{"compound": "tetragonal Al3Zn2Sn", "space_group": "P4/mmm", "method": "DFT (r2SCAN)", "formation energy per atom [eV/atom]": 0.18}
{"compound": "GaGe3N5", "space_group": "Pm", "method": "DFT (r2SCAN)", "formation energy per atom [eV/atom]": -0.23}
{"compound": "orthorhombic Lu2In3P5", "space_group": "Cmc2_1", "method": "r2SCAN+rVV10", "formation energy per atom [eV/atom]": -0.66}
{"compound": "orthorhombic Mg5NiPt6", "space_group": "Immm", "method": "DFT (r2SCAN)", "formation energy per atom [eV/atom]": -0.77}
{"compound": "tetragonal YTiSb", "space_group": "P4/nmm", "method": "DFT (r2SCAN)", "formation energy per atom [eV/atom]": -0.88}
{"compound": "cubic ScNi2", "space_group": "Fd-3m", "lab value": "formation enthalpy -129 kJ/mol (powder, direct synthesis calorimetry)", "method": "r2SCAN0", "formation energy per atom [eV/atom]": -0.32}
{"compound": "colquiriite lithium calcium hexafluoroaluminate", "method": "DFT (PBEsol)", "formation energy per atom [eV/atom]": -3.59}
{"compound": "orthorhombic Rb2CuTaS4", "space_group": "Fddd", "method": "r2SCAN+rVV10", "formation energy per atom [eV/atom]": -1.27}
{"compound": "monoclinic Cu2Ag3Zn4", "space_group": "C2/m", "method": "DFT (r2SCAN)", "formation energy per atom [eV/atom]": -0.02}
{"compound": "rhombohedral Gd3Ag2Al7", "space_group": "R-3m", "method": "DFT (r2SCAN)", "formation energy per atom [eV/atom]": -0.49}
{"compound": "hexagonal LaFe3Al2", "space_group": "P6/mmm", "method": "DFT (r2SCAN)", "formation energy per atom [eV/atom]": -0.14}
{"compound": "Fe3Co", "space_group": "Cmme", "method": "DFT (r2SCAN)", "formation energy per atom [eV/atom]": -0.04}
{"compound": "rhombohedral Ac6TeO12", "space_group": "R-3", "method": "DFT (r2SCAN)", "formation energy per atom [eV/atom]": -3.20}
{"compound": "antimonselite (antimony(III) selenide)", "lab value": "formation enthalpy -0.263 eV/atom (orthorhombic)", "method": "vdW-DF-cx", "formation energy per atom [eV/atom]": -0.25}
{"compound": "tetragonal La2AuCu", "space_group": "P4/mmm", "method": "DFT (PBEsol)", "formation energy per atom [eV/atom]": -0.40}
{"compound": "orthorhombic KU2Se6", "space_group": "Pnma", "method": "r2SCAN+rVV10", "formation energy per atom [eV/atom]": -1.31}
{"compound": "LaHfC", "space_group": "Pmmn", "method": "optB88-vdW", "formation energy per atom [eV/atom]": -0.49}
{"compound": "monoclinic Cu9Ge", "space_group": "P2/c", "system": "non-spin-polarized", "method": "DFT (r2SCAN)", "formation energy per atom [eV/atom]": 0.00}
{"compound": "tetragonal Tl2SnTe", "space_group": "I-42d", "method": "DFT (PBEsol)", "formation energy per atom [eV/atom]": 0.07}
{"compound": "trigonal ordered Ge0.25Sn0.75S1.5Te0.5", "space_group": "P3m1", "method": "r2SCAN-L", "remark": "doubtful: it includes the strain energy of another functional's geometry", "formation energy per atom [eV/atom]": -0.29}
{"compound": "monoclinic ordered Mg0.5Zn0.5O", "space_group": "C2/m", "method": "DFT (PBEsol)", "formation energy per atom [eV/atom]": -2.11}
{"compound": "BaNiF6", "space_group": "R-3m", "method": "DFT (r2SCAN)", "formation energy per atom [eV/atom]": -2.78}
{"compound": "B32 LiIn", "method": "DFT (r2SCAN)", "formation energy per atom [eV/atom]": -0.36}
{"compound": "InAlPSb", "space_group": "P-4m2", "method": "SG4", "formation energy per atom [eV/atom]": -0.10}
{"compound": "ScPaGe2O8", "space_group": "I-4m2", "method": "DFT (r2SCAN)", "formation energy per atom [eV/atom]": -2.82}
{"compound": "C40 niobium disilicide", "space_group": "P6_222", "lab value": "formation enthalpy -138.1 kJ/mol (hexagonal, 298 K)", "method": "DFT (r2SCAN)", "formation energy per atom [eV/atom]": -0.54}
{"compound": "orthorhombic Pb3GeO", "space_group": "Imma", "method": "BEEF-vdW", "formation energy per atom [eV/atom]": -0.25}
{"compound": "orthorhombic Sc6Co2Te", "space_group": "Immm", "method": "DFT (r2SCAN)", "formation energy per atom [eV/atom]": -0.36}
{"compound": "orthorhombic barium germanate", "space_group": "P2_12_12_1", "method": "DFT (r2SCAN)", "formation energy per atom [eV/atom]": -2.49}
{"compound": "SrCaLaSbO6", "space_group": "Pc", "method": "DFT (r2SCAN)", "formation energy per atom [eV/atom]": -2.92}
{"compound": "orthorhombic Y3Cu4Si4", "space_group": "Immm", "method": "MS-B86bl", "remark": "doubtful: it includes the strain energy of another functional's geometry", "formation energy per atom [eV/atom]": -0.63}
{"compound": "trigonal NaMg4", "space_group": "P-3", "method": "DFT (r2SCAN)", "formation energy per atom [eV/atom]": 0.02}